[vdW-DF-cx] orthorhombic LiNiPO₄ (space group #62): Ni spin moment = 1.53 Bohr magnetons [observed: ordered moment = 2.2 μB (for Ni, give or take 0.2, at 5 K, by neutron diffraction, on a single crystal)]
[hybrid DFT (HSE06)] monoclinic CeAg₃Cl₇ (space group #8): theoretical min. direct gap = 1.40 eV, theoretical Eg (with SOC) = 1.23 eV, theoretical SOC-corrected minimum direct gap = 1.24 eV
[DFT (r2SCAN)] ZrSi2-type TiGe₂, (0 2 1) surface: E_vac − EF = 4.7 eV
[r²SCAN+rVV10] triclinic C₈H₇N₃O₂ (space group #2): average electron effective mass = 6.40 m₀
[DFT (r2SCAN)] orthorhombic Mg₂Ni₂Ge (space group #71): interband ε2 at 0.5 eV = 51, interband ε2 at 0.75 eV = 45, interband ε2 at 1 eV = 26, interband ε2 at 1.25 eV = 16, interband ε2 at 1.5 eV = 13, interband ε2 at 2 eV = 11
[r²SCAN+rVV10] orthorhombic Zn₃BeTe₄ (space group #63): E_form = -0.4 eV atom⁻¹
[DFT (r2SCAN)] orthorhombic HfSnO₄ (space group #65): K0 = 216 GPa
[r²SCAN+rVV10] monoclinic CaBi₂SiO₆ (space group #14): mass density = 6.81 g/cc, ΔE vs. competing phases = 9 meV per atom, atomization energy per atom = 5.26 eV atom⁻¹